Calculated properties

r²SCAN+U gives NiTi2O5 (Cmcm) a gravimetric heat capacity (T = 300 K) of 0.648 J/(g K). r²SCAN+U gives GaCr(BO3)2 (R-3) a hole effective mass mh* in the (001) plane of 4.4 mₑ and a hole effective mass along the c axis of 2.2 mₑ. r²SCAN predicts that ordered W0.5Mo0.5B (I41md) (remark: metallic, and in good metals electrons carry most of the heat) has a Pugh's ratio B/G of 1.57, a longitudinal sound velocity vL of 7.24 km s⁻¹, a shear sound velocity of 4.25 km s⁻¹, an average sound velocity of 4.71 km s⁻¹, a Debye temperature TD of 645 K and a minimum lattice thermal conductivity of 1.8 W/(m K). r²SCAN+rVV10 shifted to the HSE06 gap predicts that Fr2US4 (francium uranium sulfide) (I4/mmm) has a computed absorption onset relative to the band gap of 0.02 eV, an E_onset (direct absorption, α = 10/μm) of 1.49 eV and an ideal PCE at 0.5 μm absorber thickness (direct transitions only) of 33.1 %. r²SCAN gives CaSi2B2O8 (P-3) an enthalpy of formation of -2.97 eV/atom. r²SCAN + spin-orbit coupling gives n-type conduction in CdIn2SnAs4 (cadmium indium tin arsenide) (I-42m) (remark: The undoped crystal's own electrons and holes change the coefficient by 10 μV/K or more up to 10¹⁸ per cm³ at 600 K and up to 10¹⁸ at 900 K, and the second set's often at heavier doping and lower temperature too. Those values hang on the gap, and on giving electrons and holes the same relaxation time. r2SCAN usually makes a gap too narrow. HSE06 gives these bands a gap of 0.30 eV) a Seebeck coefficient at room temperature and a carrier concentration of 1e+18 cm⁻³ of -62 μV K⁻¹ and a Seebeck coefficient at room temperature and a carrier concentration of 1e+19 cm⁻³ of -34 μV K⁻¹. HSE06 + spin-orbit coupling gives Zn2SnSiP4 (I-4) a 900 K intrinsic carrier concentration of 4.9e+14 per cm³. r²SCAN predicts that MnAu3In (P21/m) has an electronic density of states N(EF) with SO coupling of 0.25 per eV per atom. r²SCAN+rVV10 gives SnPb2O4 (tin lead oxide) (P1) (ε_biax = +3% in the (001) plane) a frequency of the lowest Γ-point optical mode (negative values denote imaginary frequencies) of 51.57 cm⁻¹. r²SCAN+rVV10 gives Hg2RuBr8 (mercury ruthenium bromide) (P-1) a ΔE_hull of 19 meV/atom, an atomization energy per atom of 2.25 eV/atom, a crystal density of 5.76 g/cm³ and a formation enthalpy with spin-orbit coupling of -0.429 eV/atom. HSE06 + spin-orbit coupling gives n-type conduction in MgAuO2 (magnesium gold oxide) (Cmmm) a Seebeck coefficient at room temperature and a carrier concentration of 1e+18 cm⁻³ of -705 μV K⁻¹, a Seebeck coefficient at room temperature and a carrier concentration of 1e+19 cm⁻³ of -521 μV K⁻¹, a Seebeck coefficient at room temperature and a carrier concentration of 1e+20 cm⁻³ of -324 μV K⁻¹ and a Seebeck coefficient at room temperature and a carrier concentration of 1e+21 cm⁻³ of -134 μV K⁻¹. r²SCAN predicts that Ba2InReO6 (barium indium rhenium oxide) (Fm-3m) has a lightness (L*) of 44, an a* of -1, a CIELAB b* (+ yellow, − blue) of -5 and a CIELAB chroma C* of 5. r²SCAN predicts that intermetallic Co2Pd5Pt5 (C2/m) has a Co-projected spin moment magnitude from a calculation with spin-orbit coupling of 2.30 μ_B, a Pd-projected spin moment magnitude from a calculation with spin-orbit coupling of 0.26 μ_B, a Pt-projected spin moment magnitude from a calculation with spin-orbit coupling of 0.31 μ_B and a total spin moment (SOC included) of 7.12 μB per formula unit. r²SCAN+rVV10 gives TlOsOCl4 (C2/m) an electron occupation of the 6s subshell per thallium atom of 1.9, a normalized first moment of the occupied Tl 6s projected density of states about the VBM of -3.70 eV, an electron occupation of the 6p subshell per thallium atom of 0.6, a normalized first moment of the occupied Tl 6p projected density of states about the VBM of -3.45 eV, an electron occupation of the 5d subshell per osmium atom of 5.7 and a normalized first moment of the occupied Os 5d projected density of states about the VBM of -4.22 eV. HSE06 predicts that MgC2 (magnesium carbide) (P42/mnm) has a computed energy band gap of 3.72 eV. r²SCAN gives Li2AgF6 (lithium silver fluoride) (P42/mnm) an EFG tensor eigenvalue Vzz for Li of 0.061 ×10²¹ V/m², an electric field gradient asymmetry η at the lithium nucleus of 0.61, an absolute value of the nuclear quadrupole coupling constant of lithium of 0.059 MHz, a highest pure quadrupole resonance frequency of lithium of 0.031 MHz, an EFG tensor eigenvalue Vzz for Ag of -19.5 ×10²¹ V/m² and an electric field gradient asymmetry η at the silver nucleus of 0.17. HSE06 predicts that alpha-LaS2 (P21/c) has a computed energy band gap of 1.33 eV. r²SCAN with HSE06 band edges predicts that Li on Cd's site in CdZn4Se5 (I-4m2) (in the growth that favours it most) (remark: further charges may be stable) has a defect formation energy at the valence band maximum (q = +1) of 1.23 eV, a defect formation energy at the valence band maximum (q = 0) of 0.81 eV and a defect formation energy at the valence band maximum (q = -1) of 0.97 eV. r²SCAN gives intermetallic ScRu2Ga (P4/mmm) a logarithmic volume derivative of the magnetic moment of 8.01 and a bulk modulus under hydrostatic loading of 183 GPa. r²SCAN and r²SCAN+rVV10 predicts that RbCu2I3 (rubidium copper iodide) (Cmcm) has a static dielectric constant of 8.0. r²SCAN+rVV10 predicts that a BiOF(001)/MgO(100) stack has a work of separation of 0.625 J m-2, a shortest interfacial contact distance of 2.10 Å and a dipole-induced potential shift at the interface of 0.0854 eV. r²SCAN gives magnesium dissolved at low concentration in Ni3PdSi4 (nickel palladium silicide) (P21/m) (remark: it replaces Si) a heat of solution ΔH_sol at the solubility limit of 0.64 eV and a ΔV of 3.6 Å³ per solute atom. r²SCAN predicts that a random alloy of Sc0.892Y0.108N (Fm-3m) has an enthalpy of formation of -2.13 eV/atom. r²SCAN and r²SCAN+rVV10 predicts that CsErZnSe3 (cesium erbium zinc selenide) (Cmcm) has a static dielectric constant of 10.3. r²SCAN+rVV10 predicts that the (100) surface plane of Al2SnCl8 (aluminum tin chloride) (C2/c) has a surface IP of 7.78 eV. MACE-MPA-0 (machine-learned potential) gives intermetallic Ru2Rh3Al5 (P4/mmm) a C44 of 121.0 GPa, a Poisson's ratio (Hill) of 0.240, an aggregate compressional wave velocity VP of 6.853 km s⁻¹, an aggregate shear-wave velocity VS of 4.008 km s⁻¹ and a θD from the mean sound velocity of 555.1 K. r²SCAN+rVV10 gives PrAs (praseodymium arsenide) (Fm-3m) a V/N of 27.9 A^3/atom. Measurements on PrAs (Fm-3m) find a volume of 26.96 Å³/atom (diffraction). r²SCAN predicts that intermetallic SrPd5Au7 (Imm2) has a real relative permittivity (n² − k²) at 633 nm of -5.0 and an imaginary part of the dielectric function at 633 nm of 14. r²SCAN predicts that La3ScS6 (lanthanum scandium sulfide) (Pnnm) has a static dielectric constant of 20.7. r²SCAN predicts that Hf3NiPdAuAl3 (P-6) has an EFG tensor eigenvalue Vzz for Hf of -8.71 ×10²¹ V/m², an absolute value of the nuclear quadrupole coupling constant of hafnium of 710 MHz, a highest pure quadrupole resonance frequency of hafnium of 147 MHz, an EFG tensor eigenvalue Vzz for Ni of 0.34 ×10²¹ V/m² and an electric field gradient asymmetry η at the nickel nucleus of 0.00. r²SCAN gives La2Pd2Ge (lanthanum palladium germanide) (Immm) an avg. Bader charge (La) of 1.41 e, an avg. Bader charge (Pd) of -0.95 e and an avg. Bader charge (Ge) of -0.93 e. GLLB-SC gives Mg4SnTe4Se (Cm) a reciprocal of the direction-averaged inverse hole effective mass of 1.207 mₑ.